Simulation summary

Calculations on ReAlSi (space group Imm2, orthorhombic) with r2SCAN+rVV10 yield a total magnetic moment per atom of 0.0 μB/atom.

Calculations on HfOBr (space group P4/nmm) (no spin) with r2SCAN+rVV10 yield an average volume per atom of 18 Å3/atom.

With r2SCAN+U, we obtain for Sr₄Cr₃O₁₀ (space group I4/mmm, tetragonal) a theoretical density of 5.46 g/cc.

Calculations on SrPdF₄ (space group I4/mcm, tetragonal) with DFT-r2SCAN yield an average volume per atom of 15 Å3/atom.

As measured, Cs2TiF6 (P-3m1) has a volume of 18.59 Å³/atom (295 K, diffraction). With r2SCAN+rVV10, we obtain for caesium hexafluorotitanate (space group P3̄m1, trigonal) an average volume per atom of 18 Å3/atom.

With a learned potential, harmonic, on a structure that the potential relaxed and DFT didn't, we obtain for SrCoIr₂Si₂ (space group Cmmm, orthorhombic) a MLIP-predicted lowest ω_opt(Γ) (< 0 if imaginary) of 100 1/cm, a highest zone-centre mode wavenumber from an ML force field neglecting LO/TO splitting of 421 1/cm, a minimum phonon frequency over cell-doubling q-points with a machine-learned interatomic potential (negative values denote imaginary frequencies) of -106 1/cm, an imaginary soft-mode frequency from an ML potential (most negative value, 0 if none) of -106 1/cm and a maximum phonon frequency (machine-learning potential) of 450 1/cm.

With r2SCAN+U, we obtain for MnFe₂GeO₆ (space group R3, rhombohedral) a ΔHf of -1.8 eV per atom.

With r2SCAN+rVV10, we obtain for K₂AgCoBr₆ (space group P2₁/c, monoclinic) a largest atom-resolved magnetic moment of 2.26 μ_B, a magnetisation μ0M of 0.08 T, an absolute spin polarisation at the Fermi level of 99 % and a FM stabilisation energy against the most favourable competing order of 26 meV per magnetic atom.

With DFT-r2SCAN, we obtain for Pb2SnTaSe2 (space group P-6m2) a total magnetic moment per atom of 0.0 μB/atom.

Calculations on LiB₂PS₂ (space group I4̄m2, tetragonal) with G₀W₀@r2SCAN yield a minimum direct band gap Eg (G0W0 on r2SCAN) of 2.47 eV and a ΔEg (direct minus fundamental, G0W0 from r²SCAN) of 0.00 eV.

Experiment gives Li4SiO4 (P21/m) a density of 2.39 g/cm³ (298 K). Calculations on Li4SiO4 (space group C2) with DFT-r2SCAN yield a theoretical density of 2.43 g/cc, an E_compound − E_competing phases of 48 meV/atom and a cohesive energy of 4.99 eV per atom.

With DFT-r2SCAN, we obtain for Sc₂RuRh₅C (space group I4mm, tetragonal) an α_sol (flat surface) of 40 %, a −ε′/ε″ (633 nm) of 0.00, a reflectance at 633 nm of 46 %, a daylight transmittance at a film thickness of 10 nm of 24 %, a difference in %R between polarizations (λ = 633 nm) of 0 points and a mean interband contribution to Im ε between 800 and 2500 nm of 42.4.

Calculations on Mg₃Al₂O₆ (space group C2/m, monoclinic) with DFT-r2SCAN yield a theoretical density of 3.65 g/cc, an E_compound − E_competing phases of 104 meV/atom and a cohesive energy of 5.72 eV per atom.

Calculations on CsCl-type TlBr (space group Pm-3m) with r2SCAN+rVV10 yield a lowest optical phonon frequency of 45 1/cm and a maximum phonon frequency ω_max at Γ (with NAC) of 114 1/cm.

Measurements on BN (cubic, F-43m) at ambient pressure find a bulk modulus of 369 GPa. Calculations on c-boron nitride (at 10 GPa) with PET-OMAD-S (machine-learned potential) yield a bulk modulus K of 404 GPa.

Calculations on VNbCN (space group Pmm2) with MACE-MPA-0 (machine-learned potential) yield an arithmetic mean of the Voigt and Reuss shear moduli of 113.0 GPa, a Hill Young's modulus EH of 304.7 GPa, a Voigt-Reuss-Hill Poisson ratio ν_VRH of 0.349, a polycrystalline longitudinal sound velocity of 8.392 km s⁻¹, a vt (polycrystal) of 4.045 km s⁻¹ and a Debye temperature (elastic) of 624.0 K.

When Hf2Si (I4/mcm) is measured, the density is 11.7 g/cm³ (C16, X-ray density) and a = 6.48, c = 5.21 Å (tetragonal). With DFT-PBEsol, we obtain for dihafnium silicide (space group I4/mcm, tetragonal) a theoretical density of 11.73 g/cc, an average nearest-neighbor distance of 2.706 Å, a length of lattice vector a of 6.507 Å, a cell parameter along the c axis of 5.150 Å and a mean Si-site bond distance (CN = 10) of 2.732 Å.

With PET-OMAD, quasi-harmonic to first order (on a structure that the potential relaxed and DFT didn't), we obtain for ZrIrSn (space group F4̄3m, cubic) an orientationally averaged coefficient of linear thermal expansion α at room temperature from a machine-learned interatomic potential of 8.0 ×10⁻⁶ K⁻¹, a mean linear thermal expansion coefficient from 300 to 1000 K predicted by a machine-learning potential of 8.2 ×10⁻⁶ K⁻¹, a Grüneisen parameter γ at room temperature (MLIP) of 1.76, a lattice thermal expansion coefficient (1/a)(da/dT) at room temperature with an ML potential of 8.0 ×10⁻⁶ K⁻¹, a linear thermal expansion coefficient along the b axis at room temperature from a machine-learned potential of 8.0 ×10⁻⁶ K⁻¹ and a thermal expansion coefficient along the c axis at room temperature from a machine-learned potential of 8.0 ×10⁻⁶ K⁻¹.

Calculations on Cd₃Se₂Br₂ (space group Pmc2₁, orthorhombic) with r2SCAN+rVV10 yield a theoretical density of 4.99 g/cc, an E_compound − E_competing phases of 64 meV/atom and a cohesive energy of 2.57 eV per atom.

With r2SCAN+rVV10, we obtain for Rb2ZnO2 (space group I4/mmm) a total magnetic moment per atom of 0.0 μB/atom.

With rev-vdW-DF2, we obtain for tin diiodide (space group R3̄m, rhombohedral) an average volume per atom of 41 Å3/atom.

With DFT-PBEsol, we obtain for zinc-blende beryllium sulphide a Voigt-Reuss-Hill Poisson ratio ν_VRH of 0.222, a polycrystalline longitudinal sound velocity of 8.770 km s⁻¹, a vt (polycrystal) of 5.243 km s⁻¹ and a Debye temperature (elastic) of 713.6 K.

Experiment gives CsScCl3 (P63/mmc) a volume of 28.28 Å³/atom (diffraction). With r2SCAN+rVV10, we obtain for CsScCl₃ (space group P6₃/mmc, hexagonal) an average volume per atom of 28 Å3/atom.

Calculations on LiPtZnSb (space group F4̄3m, cubic) with DFT-r2SCAN yield an average volume per atom of 16 Å3/atom.